Simulation summary

According to DFT-HSE06, K2ZnCr4O14·2H2O (P-1) has a calculated least direct gap of 4.14 eV.
According to DFT-HSE06, AgNiRuF6 (P-31c) has a calculated least direct gap of 2.66 eV.
According to DFT-HSE06, Tl2MgUTe4 (P2/m, #10) has a calculated least direct gap of 1.29 eV.
At the DFT-r2SCAN level, ScPO4 (Cmcm, #63) shows a calculated least direct gap of 4.19 eV.
According to DFT-HSE06, Ra2NCl (R-3m, #166) has a calculated least direct gap of 1.81 eV, a calculated band gap with spin-orbit coupling of 1.59 eV and a calculated least direct gap with spin-orbit coupling of 1.74 eV.
At the QSGW with the vertex level, Ba3Bi2TeO9 (P-3c1, #165) (on the r2SCAN structure) shows a calculated least direct gap of 4.48 eV.
At the DFT-HSE06 level, YFeGe2O7 (C2/m, #12) shows a calculated least direct gap of 4.21 eV.
At the DFT-HSE06 level, Cs2TeI2Br4 (I4/mmm) shows a calculated least direct gap of 2.46 eV, a calculated band gap with spin-orbit coupling of 1.82 eV and a calculated least direct gap with spin-orbit coupling of 2.26 eV. In the lab, Cs2TeI2Br4 (alloy, Fm-3m) shows an optical gap of 1.73 eV (300 K, UV-visible absorption onset).
According to DFT-HSE06, HTB-FeF3 (Cmcm, #63) has a calculated least direct gap of 5.05 eV.
According to DFT-HSE06, AgAlGeTe4 (I-4, #82) has a calculated least direct gap of 1.80 eV, a calculated band gap with spin-orbit coupling of 1.02 eV, a density of 5.37 g/cm³ and an energy above competing phases of 1 meV/atom.
According to DFT-HSE06, C30H24N4 (P-1, #2) has a calculated least direct gap of 2.82 eV and a calculated band gap with spin-orbit coupling of 2.82 eV.
At the DFT-HSE06 level, Ni(H2PO2)2·6H2O (C2/c, #15) shows a calculated least direct gap of 6.28 eV.
According to DFT-HSE06, NaAuH3 (P-1, #2) has a calculated least direct gap of 2.71 eV, a calculated band gap with spin-orbit coupling of 2.42 eV and a calculated least direct gap with spin-orbit coupling of 2.55 eV.
According to DFT-HSE06, Ca3Ge2P4 (P2_1/c, #14) has a calculated least direct gap of 1.44 eV and a calculated band gap with spin-orbit coupling of 1.37 eV.
At the DFT-HSE06 level, CaGdCuTeSe2 (Cmcm, #63) shows a calculated least direct gap of 1.43 eV and a calculated band gap with spin-orbit coupling of 1.36 eV.
At the DFT-HSE06 level, Sr3Mn2N4 (Pnna, #52) shows a calculated least direct gap of 1.39 eV.
At the DFT-HSE06 level, Ba2LuWO6 (R-3m, #166) shows a calculated least direct gap of 1.32 eV.
At the DFT-HSE06 level, CoIn2O4 (Fd-3m, #227) shows a calculated least direct gap of 2.44 eV.
At the HSE06+D3 level, Cu2ZnSiTe4 (I-42m, #121) shows a calculated least direct gap of 1.30 eV, a calculated band gap with spin-orbit coupling of 0.95 eV, a density of 5.95 g/cm³ and an energy above competing phases of -7 meV/atom. In experiments on it, the band gap is 1.47 eV (tetragonal) and the density is 5.77 g/cm³ (stannite, 300 K, X-ray).
At the DFT-HSE06 level, RbSeO3F (Pnma, #62) shows a calculated least direct gap of 5.69 eV and a calculated band gap with spin-orbit coupling of 5.67 eV.
At the DFT-HSE06 level, Ba3Sn2MoO9 (C2/m, #12) shows a calculated least direct gap of 1.76 eV.
At the DFT-HSE06 level, K3NdAc2Se6 (C2/m) (remark: 4f levels left out) shows a calculated least direct gap of 3.17 eV, a calculated band gap with spin-orbit coupling of 2.88 eV and a calculated least direct gap with spin-orbit coupling of 3.04 eV.
According to GW (G₀W₀@r²SCAN), Ag3NbTe4 (P-43m, #215) has a calculated least direct gap of 2.21 eV, a quasiparticle weight at valence top of 0.77, a quasiparticle weight at conduction bottom of 0.74, a calculated band gap with spin-orbit coupling of 1.73 eV and a calculated least direct gap with spin-orbit coupling of 2.19 eV.
At the DFT-HSE06 level, K3InAs2 (Ibam, #72) shows a calculated least direct gap of 1.30 eV and a calculated band gap with spin-orbit coupling of 1.28 eV.
According to DFT-HSE06, CrTi3V2(PO4)6 (R3, #146) has a calculated least direct gap of 1.63 eV.
At the DFT-HSE06 level, Bi2Cu2ZrO4S2 (I4/mmm, #139) shows a calculated least direct gap of 1.66 eV, a calculated band gap with spin-orbit coupling of 0.97 eV and a calculated least direct gap with spin-orbit coupling of 1.28 eV.
At the DFT-HSE06 level, K3Pa2NpN6 (C2/m) shows a calculated least direct gap of 2.79 eV.
According to DFT-HSE06, C7H11ClN2OS (C2, #5) has a calculated least direct gap of 5.06 eV and a calculated band gap with spin-orbit coupling of 5.01 eV.
At the DFT-HSE06 level, C11H13ClN2O5S (P-1, #2) shows a calculated least direct gap of 3.28 eV and a calculated band gap with spin-orbit coupling of 3.28 eV.
According to DFT-HSE06, Cr5(PO4)4 (P-1) has a calculated least direct gap of 2.81 eV.
At the DFT-HSE06 level, Rb2HfF6 (P-3m1) shows a calculated least direct gap of 9.55 eV.
At the DFT-HSE06 level, Ca5AgO6 (C2/m) shows a calculated least direct gap of 1.69 eV.